perovskite KMgF3 (space group Pm-3m); GGA-PBEsol; softest optical mode frequency at q = 0 (negative if unstable) 143.7 cm^-1; coefficient of linear expansion at room temperature averaged over the three principal axes 18.53 ×10⁻⁶ K⁻¹; thermodynamic Grüneisen parameter γ_th at room temperature 1.434; heat capacity C_p at room temperature 110.65 J/(mol K); 298.15 K entropy 124.45 J/(mol K); vs experiment: Grüneisen parameter = 1.6
OsB2 (space group P63/mmc); PET-OMAD-S (machine-learned potential); softest optical mode frequency at q = 0 (negative if unstable) 130.3 cm^-1; coefficient of linear expansion at room temperature averaged over the three principal axes 4.547 ×10⁻⁶ K⁻¹; α_⊥c(300 K) 4.457 ×10⁻⁶ K⁻¹; linear thermal expansion coefficient parallel to the c axis at room temperature 4.727 ×10⁻⁶ K⁻¹; thermodynamic Grüneisen parameter γ_th at room temperature 1.311; heat capacity C_p at room temperature 48.99 J/(mol K)
Mg2TiSnO6 (space group R3); PET-OMAD-S (machine-learned potential); coefficient of linear expansion at room temperature averaged over the three principal axes 7.777 ×10⁻⁶ K⁻¹; thermodynamic Grüneisen parameter γ_th at room temperature 1.220; heat capacity C_p at room temperature 190.4 J/(mol K); 298.15 K entropy 164.3 J/(mol K)
AlB2-type YB2; PET-OMAD-S (machine-learned potential); coefficient of linear expansion at room temperature averaged over the three principal axes 7.351 ×10⁻⁶ K⁻¹; thermodynamic Grüneisen parameter γ_th at room temperature 1.341; heat capacity C_p at room temperature 54.54 J/(mol K); 298.15 K entropy 45.69 J/(mol K); vs experiment: linear thermal expansion coefficient = 9.4 10⁻⁶/K (AlB2 type, along a, 293 to 873 K)
Pd (space group Fm-3m); PET-OMAD-S (machine-learned potential); coefficient of linear expansion at room temperature averaged over the three principal axes 13.07 ×10⁻⁶ K⁻¹; thermodynamic Grüneisen parameter γ_th at room temperature 2.966; heat capacity C_p at room temperature 24.66 J/(mol K); 298.15 K entropy 35.59 J/(mol K); vs experiment: linear thermal expansion coefficient = 11.7 10⁻⁶/K (99.5% pure), Grüneisen parameter = 2.18 (at normal volume (V/V0 = 1)), heat capacity = 26.2 J/(mol K) (298.15 K), standard entropy = 37.57 J/(mol K) (298.15 K)
RbSr3BiO6 (space group R-3c, rhombohedral), element: Sr; r²SCAN, harmonic; first phonon band gap edge ratio from r2SCAN (upper/lower, 1 when there is no gap) 1; r2SCAN zero-point vibrational energy 45.7 meV/atom; r²SCAN-calculated S_vib at 298 K 307 J/(mol K); average vibrational frequency of Sr (r2SCAN) 122 cm^-1; mean force constant of Sr (r2SCAN) 94 N/m; single-axis r.m.s. atomic displacement √⟨u²⟩ of Sr at T = 0 K (r2SCAN meta-GGA) 0.0439 angstrom
NdZn2 (space group Imma, orthorhombic); PBEsol, harmonic, at constant volume; harmonic lattice specific heat at 298 K computed with the PBEsol functional 72.6 J/(mol K)
LaB2C4 (space group Cc, monoclinic); PBEsol, quasi-harmonic to first order, at constant pressure, with the electrons' part, if any; heat capacity at constant pressure at 300 K by PBEsol 85.4 J/(mol K)
Tb2TaWC3 (space group Cm, monoclinic); PET-OMat, quasi-harmonic to first order, at constant pressure, on a structure that the potential relaxed and DFT didn't; heat capacity at constant pressure at 300 K by a learned potential 142.8 J/(mol K)
Ni4BeB4 (space group P-4m2); a learned potential, quasi-harmonic to first order, at constant pressure, on a structure that the potential relaxed and DFT didn't; heat capacity at constant pressure at 300 K by a learned potential 170.1 J/(mol K)
InGaAlSb3 (space group Imm2, orthorhombic); PET-OMAD-S (machine-learned potential); softest optical mode frequency at q = 0 (negative if unstable) 43.49 cm^-1; coefficient of linear expansion at room temperature averaged over the three principal axes 3.857 ×10⁻⁶ K⁻¹; thermodynamic Grüneisen parameter γ_th at room temperature 0.418; heat capacity C_p at room temperature 141.96 J/(mol K); 298.15 K entropy 236.52 J/(mol K)
Ba3PBr3 (space group Pm-3m), temperature: 300; PET-OMAD, anharmonic (SCPH), at 300 K (on a structure that the potential relaxed and DFT didn't); SCPH atomic volume at room temperature using a machine learning interatomic potential 39.33 Å³ per atom; lattice vibrational entropy at room temperature (SCPH, ML force field) 344.4 J/(mol K)
Mg3Rh5Si2 (space group P4/mbm, tetragonal); a learned potential, quasi-harmonic to first order, at constant pressure, on a structure that the potential relaxed and DFT didn't; heat capacity at constant pressure at 300 K by a learned potential 228 J/(mol K)
ZnGeN2 (space group R-3m, rhombohedral); GGA-PBEsol; 298.15 K entropy 80.32 J/(mol K)
TlICl (space group I4/mmm); r²SCAN+rVV10, harmonic, at constant volume; harmonic heat capacity C_V at 298 K (r2SCAN) 73.5 J/(mol K)
DyWN2 (space group C2/m, monoclinic); PBEsol, quasi-harmonic to first order, at constant pressure; heat capacity at constant pressure at 300 K by PBEsol 78.0 J/(mol K)
Ba2SrSnN (space group R-3m, rhombohedral); PET-MAD, harmonic (on a structure that the potential relaxed and DFT didn't); MLIP ratio of the top to the bottom of the first phonon gap (1 if gapless) 1.12; MLIP zero-point energy E_ZPE 22.1 meV/atom; vibrational entropy at 298 K from a machine-learning potential 223.5 J/(mol K); harmonic heat capacity at 298 K by a learned potential 120.0 J/(mol K)
NbW3 (space group Fm-3m, cubic); PET-OMAD-S (machine-learned potential); coefficient of linear expansion at room temperature averaged over the three principal axes 5.059 ×10⁻⁶ K⁻¹; thermodynamic Grüneisen parameter γ_th at room temperature 1.604; heat capacity C_p at room temperature 95.16 J/(mol K); 298.15 K entropy 130.76 J/(mol K)
SrPtSb-type BaPtAs; PBEsol, harmonic; PBEsol first phonon gap edge ratio (upper/lower, 1 if gapless) 1.61; phonon zero-point energy (ZPE) with the PBEsol functional 18.9 meV/atom; harmonic lattice entropy at 298 K from PBEsol phonons 139.5 J/(mol K); harmonic lattice specific heat at 298 K computed with the PBEsol functional 72.9 J/(mol K)
diamond (C), at 8 GPa; GGA-PBE; coefficient of linear expansion at room temperature averaged over the three principal axes 0.983 ×10⁻⁶ K⁻¹; thermodynamic Grüneisen parameter γ_th at room temperature 0.744; heat capacity C_p at room temperature 6.177 J/(mol K); 298.15 K entropy 2.335 J/(mol K); vs experiment: C (diamond, Fd-3m) at ambient pressure: linear thermal expansion coefficient = 1 10⁻⁶/K (298 K), Grüneisen parameter = 1.1 (derived from expansion, compressibility and heat capacity), heat capacity = 6.1 J/(mol K) (298.15 K), standard entropy = 0.566 cal/(mol K) (298 K)
KLaO2 (space group R-3m, rhombohedral); GGA-PBEsol; 298.15 K entropy 115.04 J/(mol K)
LaB6 (space group Pm-3m, cubic); PBEsol, quasi-harmonic to first order, at constant pressure; heat capacity at constant pressure at 300 K by PBEsol 97.3 J/(mol K); vs experiment: heat capacity = 96.9 J/(mol K) (298.15 K)
Mg3Ni2AuH3 (space group Pmmm, orthorhombic); r²SCAN, quasi-harmonic to first order, at constant pressure; heat capacity at constant pressure at room temperature (r2SCAN) 174.6 J/(mol K)
Zr3Al2C4 (space group R-3m, rhombohedral); PET-MAD, harmonic, at constant volume, on a structure that the potential relaxed and DFT didn't; harmonic heat capacity at 298 K by a learned potential 166.5 J/(mol K)
fcc Ca (space group Fm-3m, cubic); GGA-PBEsol; 298.15 K entropy 42.29 J/(mol K); vs experiment: standard entropy = 41.42 J/(mol K) (α, 298.15 K)
NiCrF6 (space group R-3, rhombohedral); harmonic phonons (r²SCAN+U, with PBE+U's Born charges); ratio of upper to lower edge of the lowest phonon band gap (r2SCAN+U, 1 if no gap) 1.05; vibrational zero-point energy at the r2SCAN+U level 59.1 meV/atom; vibrational contribution to the entropy at T = 298 K from r2SCAN with a Hubbard U correction 168.0 J/(mol K); C_V at 298 K (harmonic, r²SCAN+U) 160.8 J/(mol K)
rock-salt RbBr, at 3 GPa; PET-OMAD-S (machine-learned potential); coefficient of linear expansion at room temperature averaged over the three principal axes 19.22 ×10⁻⁶ K⁻¹; thermodynamic Grüneisen parameter γ_th at room temperature 1.394; heat capacity C_p at room temperature 50.24 J/(mol K); 298.15 K entropy 97.86 J/(mol K); vs experiment: RbBr (Fm-3m) at ambient pressure: Grüneisen parameter = 1.47 (300 K), heat capacity = 52.8 J/(mol K) (298.15 K, evaluated compilation), standard entropy = 25.88 cal/(mol K) (298 K); RbBr (rock-salt, Fm-3m) at ambient pressure: linear thermal expansion coefficient = 36.98 10⁻⁶/K (single crystal, 270 K, interferometry)
ZnCdSe2 (space group P-4m2, tetragonal); PET-OMAD-S (machine-learned potential); coefficient of linear expansion at room temperature averaged over the three principal axes 6.772 ×10⁻⁶ K⁻¹; thermodynamic Grüneisen parameter γ_th at room temperature 0.722; heat capacity C_p at room temperature 95.96 J/(mol K); 298.15 K entropy 158.32 J/(mol K)
Ti4NbC4N (space group R-3m, rhombohedral); a learned potential, harmonic, at constant volume, on a structure that the potential relaxed and DFT didn't; harmonic heat capacity at 298 K by a learned potential 172 J/(mol K)
K2Nb2Si3O12 (space group P213, cubic); a learned potential, harmonic, at constant volume, on a structure that the potential relaxed and DFT didn't; harmonic heat capacity at 298 K by a learned potential 329 J/(mol K)
V2C (space group P-3m1, trigonal); GGA-PBEsol; 298.15 K entropy 48.21 J/(mol K); vs experiment: V2C (phase not stated): standard entropy = 51 J/(mol K) (298 K)
K2HfS3 (space group P63/mcm, hexagonal); r²SCAN+rVV10, harmonic; first phonon band gap edge ratio from r2SCAN (upper/lower, 1 when there is no gap) 1; r2SCAN zero-point vibrational energy 32.0 meV/atom; r²SCAN-calculated S_vib at 298 K 203.4 J/(mol K); harmonic heat capacity C_V at 298 K (r2SCAN) 139.8 J/(mol K)